Calculated properties

We ran HSE06 on Al4C2SSe (I-4) (+1.8% shear strain between [100] and [001]) and found that its calculated minimum direct band gap is 2.272 eV. We ran r²SCAN on Y10PtIn3 (P63/mmc) and found that its electronic density of states N(E_F) with SO coupling is 0.65 per eV per atom. When Mg5Ta3N8 (R-3m, rhombohedral) is calculated with r²SCAN, the volume per atom is 10 Å3/atom. When MnIrS3 (R-3, rhombohedral) (calculated at 300 K) is calculated with r²SCAN, the phonon frequency below which 50% of the heat is carried for a grain size of 100 nm is 62 cm⁻¹ and the phonon frequency below which 90% of the heat is carried for a grain size of 100 nm is 146 cm⁻¹. When AgCu2SiSe4 (I-42m, tetragonal) is calculated with r²SCAN, the DOS at E_F is 0.86 per eV per atom. We ran PBEsol on germanium disulphide (Pnnm, orthorhombic) and found that its volume per atom is 21 Å3/atom. In the lab, GeS2 (I-42d) shows a volume of 22.88 Å³/atom (diffraction). We ran HSE06 on a random substitutional alloy of GaSeS (37.5% S) (P63/mmc, hexagonal) and found that its K-point conduction-band edge measured from the valence-band top is 2.28 eV. We ran r²SCAN on the (11-20) surface plane of RuRh2Co (R-3m, rhombohedral) (7.9-Å-thick slab) (remark: doubtful) and found that its total magnetic moment per atom is 0.5 μ_B/atom.